DFT results

AlB2-type HfB2 (P6/mmm), at 2.5 GPa by PBEsol -> lowest zone-centre optic mode frequency (negative when imaginary) 456.1 cm^-1, average linear CTE at 300 K 4.506 ppm/°C, linear thermal expansion coefficient perpendicular to the c axis at 300 K 3.757 ppm/°C, linear thermal expansion coefficient parallel to the c axis at 300 K 6.004 ppm/°C, Grüneisen γ(300 K) 1.353, isobaric heat capacity at 300 K 47.97 J/(mol K); vs experiment: HfB2 (AlB2 type, P6/mmm) at ambient pressure: heat capacity = 49.45 J/(mol K); HfB2 (P6/mmm) at ambient pressure: linear thermal expansion coefficient = 5.3 10⁻⁶/K (ceramic, mean up to the given temperature), linear thermal expansion coefficient = 6.39 10⁻⁶/K (polycrystal, in the basal plane, 298 to 1023 K, high-temperature X-ray diffraction), linear thermal expansion coefficient = 6.81 10⁻⁶/K (polycrystal, along c, 298 to 1023 K, high-temperature X-ray diffraction)
AgAl3 (Pm-3m) by PET-OMAD-S (machine-learned potential) -> lowest zone-centre optic mode frequency (negative when imaginary) 114.0 cm^-1, average linear CTE at 300 K 19.13 ppm/°C, Grüneisen γ(300 K) 2.188, isobaric heat capacity at 300 K 97.36 J/(mol K), S at 298.15 K 137.60 J/(mol K)
zhangpeishanite (BaFCl) by PBEsol -> lowest zone-centre optic mode frequency (negative when imaginary) 80.22 cm^-1, average linear CTE at 300 K 21.87 ppm/°C, linear thermal expansion coefficient perpendicular to the c axis at 300 K 25.93 ppm/°C, linear thermal expansion coefficient parallel to the c axis at 300 K 13.74 ppm/°C, Grüneisen γ(300 K) 1.816, isobaric heat capacity at 300 K 73.47 J/(mol K)
C15 Bi$_{2}$Rb by PET-OMAD-S (machine-learned potential) -> lowest zone-centre optic mode frequency (negative when imaginary) 41.60 cm^-1, average linear CTE at 300 K 25.75 ppm/°C, Grüneisen γ(300 K) 2.045, isobaric heat capacity at 300 K 77.88 J/(mol K), S at 298.15 K 176.97 J/(mol K)
NbRh3 (Pm-3m) by PBEsol -> lowest zone-centre optic mode frequency (negative when imaginary) 156.7 cm^-1, average linear CTE at 300 K 7.332 ppm/°C, Grüneisen γ(300 K) 2.243, isobaric heat capacity at 300 K 96.72 J/(mol K), S at 298.15 K 121.84 J/(mol K)
Nb3Ir (Pm-3n) by PBEsol -> lowest zone-centre optic mode frequency (negative when imaginary) 109.9 cm^-1, average linear CTE at 300 K 5.421 ppm/°C, Grüneisen γ(300 K) 1.634, isobaric heat capacity at 300 K 97.04 J/(mol K), S at 298.15 K 132.72 J/(mol K)
C15 Mo$_{2}$Zr by PET-OMAD-S (machine-learned potential) -> lowest zone-centre optic mode frequency (negative when imaginary) 171.0 cm^-1, average linear CTE at 300 K 4.561 ppm/°C, Grüneisen γ(300 K) 1.102, isobaric heat capacity at 300 K 70.83 J/(mol K), S at 298.15 K 96.21 J/(mol K)
rhombohedral TlYS$_{2}$ (R-3m, No. 166) by PET-OMAD-S (machine-learned potential) -> lowest zone-centre optic mode frequency (negative when imaginary) 48.36 cm^-1, average linear CTE at 300 K 22.06 ppm/°C, linear thermal expansion coefficient perpendicular to the c axis at 300 K 8.116 ppm/°C, linear thermal expansion coefficient parallel to the c axis at 300 K 49.93 ppm/°C, Grüneisen γ(300 K) 2.105, isobaric heat capacity at 300 K 98.52 J/(mol K)